First-principles data

With rVV10+SOC, we obtain for V3S5Se [P3m1] a density of states within about 0.2 eV of the Fermi level of 0.488 states/eV per atom, a largest spin moment on one atom of 0.782 μB and a largest orbital moment on one atom, in size of 0.007 μB.
Calculations on C16H13NO3 [P21] with r2SCAN+rVV10 yield an electrons per atom (filled shells, N 2p) of 3.7 and a band centre from the valence band top (filled shells, N 2p) of -5.52 eV.
With optB88-vdW, we obtain for the Ga_Sn defect in stannite-type Cu₂HgSnS₄ (1 in 4) (remark: doubtful: it includes the strain energy of another functional's geometry) a substitution energy of -0.65 eV.
Calculations on holes in Ag2AuAlF6 [C2/m] with HSE06 with spin–orbit coupling yield a Seebeck coefficient at 900 K (doping 1e+18 per cm³) of 838 μV/K, a Seebeck coefficient at 900 K (doping 1e+19 per cm³) of 640 μV/K, a Seebeck coefficient at 900 K (doping 1e+20 per cm³) of 441 μV/K and a Seebeck coefficient at 900 K (doping 1e+21 per cm³) of 240 μV/K.
With r2SCAN+U shifted to the HSE06 gap, we obtain for Cs₅RbZnFeO₅ [Cm] a calculated onset above band gap of 0.69 eV, an onset of direct absorption at 10 per μm of 3.61 eV, a direct absorption at 589 nm of 0.00 per μm and an efficiency of an ideal solar cell 0.5 μm thick by direct absorption of 4.7 %.
Calculations on Gd₂TeO₆ [P2₁2₁2₁] with r²SCAN yield a largest spin moment within a sphere of 6.87 μB, a mean spin splitting in the top 1 eV of filled states of 0.010 eV, a mean spin splitting in the bottom 1 eV of empty states of 0.009 eV and a best other order less best altermagnet of 0.0 meV per magnetic atom.
With HSE06, we obtain for AgBeF₃ [C2/c] a calculated band gap of 4.24 eV.
Calculations on TaNb₂Fe [I4/mmm] with r²SCAN yield a states at the Fermi level per eV per atom of its element (Ta 5d) of 0.58, a states at the Fermi level per eV per atom of its element (Nb 4d) of 0.66 and a states at the Fermi level per eV per atom of its element (Fe 3d) of 0.53.
With r²SCAN, we obtain for the (102) surface plane of LaSnO [P4/nmm] (remark: on the O side of (102), next to La and Sn) an energy of H2's fragments side by side in r2SCAN of -0.82 eV.
Calculations on SnGe5P6 [Cm] (at 6 GPa) with r2SCAN+D3(BJ) yield a lattice constant a of 6.228 Å, a lattice constant b of 10.77 Å, a lattice constant c of 7.477 Å, a density of 4.602 g/cm³, a mean distance to the nearest neighbour of 2.318 Å and a shortest distance from Sn to its first shell of neighbours of 2.468 Å.
Calculations on the N_Te defect in Ag₂SnTe₂Se [Cmc2₁] with r2SCAN+rVV10 with HSE06 band edges yield a transition level above valence band (0/-1) of 0.08 eV and a transition level below conduction band (0/-1) of 0.45 eV.
With r²SCAN, we obtain for the (110) surface of full-Heusler Ni2HfSn [Fm-3m] (ending in Ni2HfSn over Ni2HfSn) a tensile surface stress averaged over directions of 3.0 N/m.
Calculations on Hf₃ZrCrFeAl₆ [R3m] with PBEsol+DMFT at 600 K with a fixed double counting yield a magnetic ions' share of the states at the poorer edge of the gap by DMFT, taken as 0 if there is no gap or a wide band sets it of 0.00 %.
With PBEsol, we obtain for MgNaAgSnS4 [I-4] (+0.8% uniaxial strain along [001]) a lowest optical phonon at the zone centre (negative if imaginary) of 48.18 cm⁻¹, a mean electronic relative permittivity of 5.636 and a long-wavelength refractive index (mean over directions) of 2.374.
Calculations on Hf₂Nb₃P₂ [C2/m] with r²SCAN yield a plasma frequency of 3.28 eV, a rms Fermi velocity of 3.99 ×10⁵ m/s, a resistivity times mean free path of 19.4 ×10⁻¹⁶ Ω m², a lowest plasma frequency of 3.24 eV, a highest plasma frequency of 3.32 eV and a resistivity times mean free path along best axis of 17.7 ×10⁻¹⁶ Ω m².
With HSE06, we obtain for ordered Mg₀.₇₅Hg₀.₂₅TiN₂ [P1] a calculated band gap of 2.78 eV.
Calculations on a-Al–Si–Y–O (17.6 at.% Al, 16.5 at.% Si, 2.6 at.% Y and 63.3 at.% O) with a learned potential yield a density of 2.692 g/cm³, a number density of 74.350 atoms/nm³ and a mean coordination of the cations of 4.326.
With r2SCAN+rVV10, we obtain for a chemically disordered alloy of PbₓMg₁₋ₓS (x = 0.891) [Fm-3m] a mixing energy of 25.3 meV/atom, an interaction parameter of 0.521 eV per shared site, a density of 7.17 g/cm³ and a volume above Vegard's law of 1.0 %.
With r²SCAN, we obtain for La₅Au₃Al₁₇ [I4mm] a states at the Fermi level per eV per atom of its element (La 5d) of 0.39, a states at the Fermi level per eV per atom of its element (La 4f) of 0.10, a states at the Fermi level per eV per atom of its element (Au 5d) of 0.042 and a states at the Fermi level per eV per atom of its element (Al 3p) of 0.17.
With HLE17, we obtain for wurtzite ZnTe (+3% biaxial strain in the (11-20) plane, other dimensions held) a calculated band gap of 1.45 eV. Experiment gives ZnTe (P63mc) a band gap of 2.3 eV (nanostructure, micro-photoluminescence of single nanowires at room temperature).
With r2SCAN shifted to the HSE06 gap with spin–orbit coupling, we obtain for Rb₂Ca₂UO₆ [C2/m] a refractive index at 589 nm (perpendicular to the ab plane) of 1.74, a refractive index at 589 nm (along a) of 1.81 and a refractive index at 589 nm (along b) of 1.83.
With r2SCAN+SOC, we obtain for Mn7CuN2 [P4/mmm] a density of states within about 0.2 eV of the Fermi level of 0.561 states/eV per atom, a largest spin moment on one atom of 3.893 μB and a largest orbital moment on one atom, in size of 0.017 μB.
Calculations on crystalline Ag/HfO₂, with 4.5 interfacial O atoms per nm² with r2SCAN with HSE06 band edges (remark: a learned potential made the glass; doubtful) yield a hole barrier of 1.776 eV.
Calculations on CsKNaI3 [P21/m] with r2SCAN+rVV10 yield a mean Bader charge (Cs) of 0.83 e, a mean Bader charge (K) of 0.82 e, a mean Bader charge (Na) of 0.85 e and a mean Bader charge (I) of -0.83 e.
Calculations on Cu2MgSnTe4 [P-42m] with r2SCAN+rVV10 yield a states at Fermi level with spin-orbit coupling of 0.06 per eV per atom.
With r2SCAN+rVV10, we obtain for BaBiInBr₆ [P-31c] a volume of 39.0 Å³/atom.
Calculations on Fe₅Ga₂Al [I4/mmm] (spins ferromagnetic) with r²SCAN (remark: doubtful: it relaxed to a cell whose proportions differ from the given one's by over 8%) yield a volume of 12.8 Å³/atom.
Calculations on Mg₂BN₂Cl [Pbca] (at 300 K) with r²SCAN yield a cubic forces at classical thermal displacements percent of harmonic of 15, a four phonon percent of heat carrying phonons scattering of 20 and a tunnelling percent of conductivity of 22.
With r²SCAN, we obtain for CrHf₄N₃ [Pbcm] a calculated band gap of 0.00 eV.
Calculations on Sr2PtGa4Sn2 [I4/mmm] with r²SCAN yield a resistivity times mean free path along worst axis of 22.5 ×10⁻¹⁶ Ω m².
With r²SCAN, we obtain for Cu₃Al [R-3m] an interband ε2 (0.5 eV) of 28, an interband ε2 (0.75 eV) of 28, an interband ε2 (1 eV) of 21, an interband ε2 (1.25 eV) of 19, an interband ε2 (1.5 eV) of 8.6 and an interband ε2 (2 eV) of 4.5.
With HSE06, we obtain for PbZrO₃ [Pba2] an electronic permittivity of 5.11, a refractive index of 2.26, a birefringence of 0.029, a reflectance below the gap of 0.149 and an electronic polarisability of 10.1 Å³ per formula unit. When PbZrO3 (Pbam) is measured, the electronic permittivity is 4.8 and the refractive index is 2.16 (at 589 nm, least principal value).